Calculated properties

crystal, symmetry, system, functional, remark, result, lab value
orthorhombic Li₂SiS₃, "Cmc2₁, #36", P = 4 GPa, DFT (r2SCAN), -, distance from Li to its farthest first-shell neighbor 2.409 Å; volumetric strain -8.049 %, -
monoclinic cesium sodium gallium iodide (Cs₂NaGaI₄), "P2/m, #10", -, DFT (r2SCAN), -, density 3.931 g/cm3; mean nearest-neighbour (NN) spacing 3.465 Å; lattice parameter a 8.663 Å; b 4.982 Å; cell parameter along the c axis 8.946 Å; angle β between the conventional lattice vectors a and c 108.6 deg, -
cubic Na₂Mg₂P₃O₉N, "P2₁3, #198", -, DFT (r2SCAN), -, "bulk/shear modulus ratio 1.93; longitudinal sound velocity 6.57 km s⁻¹; v_t 3.64 km s⁻¹; mean sound velocity v_m 4.05 km s⁻¹; Debye temperature 533 K; κ_L,min 1.5 W/(m·K)", -
monoclinic Tm(OH)₂Cl, "P2₁/m, #11", -, r2SCAN+rVV10, 4f levels left out, E_above_hull 0.0 meV per atom; density 5.88 g/cm3, -
C9H8Cl2O, P21/c, -, hybrid DFT (HSE06), -, calculated smallest valence-to-conduction band separation at the same k-point 3.89 eV; calculated band gap with SOC 3.75 eV, -
orthorhombic hafnium zirconium arsenide (Hf₂ZrAs), "Cmcm, #63", -, DFT (r2SCAN), -, interband imaginary permittivity ε″ at 0.5 eV 23; interband imaginary permittivity ε″ at 0.75 eV 24; interband imaginary permittivity ε″ at 1 eV 27; interband imaginary permittivity ε″ at 1.25 eV 25; interband imaginary permittivity ε″ at 1.5 eV 26; interband imaginary permittivity ε″ at 2 eV 24, -
"Zn₀.₀₆₂₅Mg₀.₉₃₇₅S₀.₇₅Se₀.₂₅/Al₀.₃₁₂₅Ga₀.₆₈₇₅As₀.₈₇₅P₀.₁₂₅ interface, (110) orientation, at the in-plane lattice constant of Ge", -, -, HSE06 + spin-orbit coupling, this method failed a lab check: barrier for electrons, CBO (Al₀.₃₁₂₅Ga₀.₆₈₇₅As₀.₈₇₅P₀.₁₂₅ − Zn₀.₀₆₂₅Mg₀.₉₃₇₅S₀.₇₅Se₀.₂₅) -0.114 eV, -
hexagonal Ge₅C, "P-6m2, #187", at the lattice parameters of Si₅C, DFT (PBEsol), -, calculated E_g 0.0 eV, -
rhombohedral thallium nickel rhodium fluoride (Tl₂NiRh₃F₁₂), "R-3m, #166", -, r2SCAN+U, -, saturation magnetization 0.041 T; Fermi-level spin polarization -100 %, -
Pb2P2O7, C2/m, -, DFT (PBEsol), -, lowest zone-centre optic mode frequency (negative when imaginary) 31.10 cm-1; strong optical absorption onset E_onset at 10 μm⁻¹ 4.176 eV; reflectance at 589 nm 11.95 %; refractive index n (λ = 589 nm) 2.057; optical extinction coefficient at a wavelength of 589 nm 0.000; refractive index n (λ = 193 nm) 2.091, -
monoclinic intermetallic Sr₂PdPt, "P2₁/m, #11", -, DFT (r2SCAN), "metallic, and in good metals electrons carry most of the heat", "bulk/shear modulus ratio 2.11; longitudinal sound velocity 3.28 km s⁻¹; v_t 1.77 km s⁻¹; mean sound velocity v_m 1.98 km s⁻¹; Debye temperature 197 K; κ_L,min 0.43 W/(m·K)", -
Mn3BN, Cmcm, -, DFT (r2SCAN), -, maximum local moment m_max 2.83 μB; saturation magnetization 0.00 T; magnitude of the spin polarization at the Fermi level 0.00 %; FM stabilisation energy against the most favourable competing order -21 meV per magnetic atom, -
monoclinic intermetallic Y₂GaSn, "P2₁/m, #11", -, DFT (r2SCAN), -, single-crystal elastic constant C11 149 GPa; single-crystal elastic constant C12 31.4 GPa; single-crystal elastic constant C13 41.1 GPa; single-crystal elastic constant C22 138 GPa; single-crystal elastic constant C23 47.3 GPa; single-crystal elastic constant C33 124 GPa, -
RbNaPtF6, P312, -, DFT (r2SCAN), without LO-TO splitting, highest-frequency Γ mode without LO–TO splitting 588 cm-1, -
orthorhombic Ag₂HgGeTe₂S₂, "Fmm2, #42", valence-band holes, HSE06 + spin-orbit coupling, -, 900 K Seebeck coefficient when doped to 1e+18 carriers per cubic centimeter -86 μV/K; 900 K Seebeck coefficient when doped to 1e+19 carriers per cubic centimeter 319 μV/K; 900 K Seebeck coefficient when doped to 1e+20 carriers per cubic centimeter 299 μV/K; 900 K Seebeck coefficient when doped to 1e+21 carriers per cubic centimeter 119 μV/K, -
cubic intermetallic MnPd₆Pt, "Fm-3m, #225", -, DFT (r2SCAN), -, orbital-resolved DOS at E_F for Mn 3d (eV⁻¹ per Mn atom) 0.083; orbital-resolved DOS at E_F for Pd 4d (eV⁻¹ per Pd atom) 0.99; orbital-resolved DOS at E_F for Pt 5d (eV⁻¹ per Pt atom) 1.16, -
hexagonal cerium zinc aluminum sulfide (Ce₃ZnAlS₇), "P6₃, #173", -, DFT (r2SCAN), -, "bulk/shear modulus ratio 1.97; longitudinal sound velocity 4.61 km s⁻¹; v_t 2.54 km s⁻¹; mean sound velocity v_m 2.83 km s⁻¹; Debye temperature 297 K; κ_L,min 0.67 W/(m·K)", -
rhombohedral LaAuSbS, "R-3m, #166", -, r2SCAN+rVV10, -, orbital-resolved DOS at E_F for La 5d (eV⁻¹ per La atom) 0.22; orbital-resolved DOS at E_F for La 4f (eV⁻¹ per La atom) 0.054; orbital-resolved DOS at E_F for Au 5d (eV⁻¹ per Au atom) 0.094; orbital-resolved DOS at E_F for Sb 5s (eV⁻¹ per Sb atom) 0.020; orbital-resolved DOS at E_F for Sb 5p (eV⁻¹ per Sb atom) 0.47; orbital-resolved DOS at E_F for S 3p (eV⁻¹ per S atom) 0.063, -
wurtzite AlN, P63mc, -2.4% biaxial strain in the (11-20) plane, DFT (PBEsol), -, mean atomic volume 10 A^3/atom, unstrained AlN (P63mc): volume = 10.43 Å³/atom (diffraction)
tetragonal strontium titanate, "I4/mcm, #140", "Sr interstitial (Srᵢ), under the most favorable growth conditions for the defect", r2SCAN with HSE06 band edges, "By its imaginary polar vibration the perfect crystal would distort at 0 K, and these numbers are for the undistorted form", formation energy with the Fermi level at midgap 3.47 eV, -
orthorhombic intermetallic Ca₂Zn₃Sn₆, "Cmcm, #63", -, DFT (r2SCAN), -, Fermi-level DOS including spin-orbit effects 0.22 per eV per atom, -
orthorhombic barium copper oxide (Ba₂Cu₃O₅), "Cmmm, #65", -, hybrid DFT (HSE06), -, "highest Γ-point phonon frequency without LO–TO splitting (HSE06) 593 cm-1; integrated molar absorption coefficient of the strongest IR line at the HSE06 level 1552 km/mol per formula unit; total IR intensity per unit volume (HSE06) 39.82 km/mol per Å³; strongest IR line intensity normalized to the sum of all IR intensities, calculated with HSE06 26 %; ν (strongest IR line, HSE06) 524 cm-1", -
triclinic C₅H₈LiNO₄, "P1, #1", -, r2SCAN+rVV10 and r2SCAN, -, frequency of the strongest Raman-active phonon 3029 cm-1; area percentage of the strongest Raman peak 6; Raman scattering efficiency S of the strongest mode 28 ×10⁻⁹ per cm per sr; total Raman scattering efficiency 480 ×10⁻⁹ per cm per sr; mean optical dielectric constant 2.54, -
triclinic LiGdW₂O₈ (lithium gadolinium tungstate), "P-1, #2", -, DFT (r2SCAN), -, E_form -2.7 eV/atom, -